Computed values

Formula & Space group & Case & Functional & Remark & Result & expt. \\
\hline
rock-salt SeSr & - & biaxially strained by -3% in the (001) plane & GGA-PBEsol & - & min. optical phonon freq. at Γ (imag. as negative) 120.3 1/cm; directionally averaged lattice thermal conductivity κL at 300 K 19.39 W m-1 K-1; κph(300 K) perpendicular to the c axis 22.48 W m-1 K-1; c-axis κ_lat at 300 K 13.20 W m-1 K-1; orientation-averaged phonon thermal conductivity at 300 K for isotopically pure material 20.59 W m-1 K-1 & - \\
irarsite (AsIrS) & P2_13 & - & GGA-PBE & - & theoretical density 9.96 g/cm3; E_compound − E_competing phases -134 meV per atom; crystal binding energy relative to isolated atoms 5.03 eV/atom & AsIrS (pyrite type, Pa-3): density = 10.23 g/cm³ (298 K, X-ray density) \\
rock-salt BrRb & Fm-3m & - & PET-OMAD-S (machine-learned potential) & - & average volume per atom 40 A^3/atom & volume = 40.65 Å³/atom (diffraction) \\
AgCuAs2Te2 & Pmn21 & (100) surface, 6.5 Å film & GGA-PBE & - & surface electron affinity 4.0 eV & - \\
Cl12Cr3Cs4 & Cm & - & r²SCAN+U & the magnetic order is undecided & maximum atomic magnetic moment μ_max 3.43 μ_B; magnetic polarization J 0.09 T; E(lowest non-FM order) − E(FM) -2 meV per magnetic atom & - \\
alpha-Cs2MoO4 & - & - & r²SCAN+rVV10 & - & computed bandgap energy 5.1 eV & - \\
MgZr & Pm-3m & - & r²SCAN & - & magnetic moment 0.0 μB per atom & - \\
B2 GaNi & - & - & r²SCAN & - & magnetic moment 0.0 μB per atom & - \\
BCoO3 & P2_1/c & - & r²SCAN & - & theoretical density 5.10 g/cm3; E_compound − E_competing phases 62 meV per atom; crystal binding energy relative to isolated atoms 5.76 eV/atom & - \\
CaGeP2S6 & P21 & - & r²SCAN+rVV10 & - & average volume per atom 22 A^3/atom & - \\
Al7LiN10Si2 & P2_1 & - & r²SCAN & - & formation energy from the elements -1.5 eV/atom & - \\
AgRh2Ru & P3m1 & - & vdW-DF2 & - & average volume per atom 16 A^3/atom & - \\
TlOCl & Pmmn & - & optB86b-vdW & - & magnetic moment 0.0 μB per atom & - \\
BaP3Th2 & P-3m1 & - & r²SCAN+rVV10 & - & theoretical density 6.87 g/cm3; E_compound − E_competing phases 5 meV per atom; crystal binding energy relative to isolated atoms 5.89 eV/atom; DOS at EF 0.30 per eV per atom & - \\
AcMo2O8Rb & I-4m2 & - & HSE & - & computed direct band gap 5.33 eV & - \\
Al6NbTi2Zn & Cmmm & nonmagnetic calculation & r²SCAN & - & K0 124 GPa & - \\
B4CoNb2 & C2/m & - & r²SCAN & - & average volume per atom 9 A^3/atom & - \\
Ba2O3Rb2 & I2_13 & - & r²SCAN & - & theoretical density 4.91 g/cm3; crystal binding energy relative to isolated atoms 3.97 eV/atom & - \\
Br7MgMnW & P2/c & - & r²SCAN+U+rVV10 & - & theoretical density 4.25 g/cm3; E_compound − E_competing phases 28 meV per atom & - \\
NbO4Sc & P-42_1m & - & r²SCAN & - & weighted surface energy of the Wulff shape 0.96 J/m²; largest {hkl} Wulff area fraction 62 %; flatness of the minimum-surface-energy crystal shape 1; particle elongation (Gibbs–Wulff construction) 1.68; particle sphericity from the Wulff construction 0.87; nanoparticle formation energy (size 5 nm) -3.232 eV/atom & - \\
BiCa3I3 & Pm-3m & - & r²SCAN+rVV10 & - & computed bandgap energy 1.6 eV & - \\
Be2PtTi & Fm-3m & - & r²SCAN & - & magnetic moment 0.0 μB per atom & - \\
Al6AsN5 & Pm & - & PET-OMAD-S (machine-learned potential) & - & K0 157 GPa & - \\
ordered W0.5Mo0.5O3 & P4mm & - & r²SCAN & - & min. optical phonon freq. at Γ (imag. as negative) -243.0 1/cm & - \\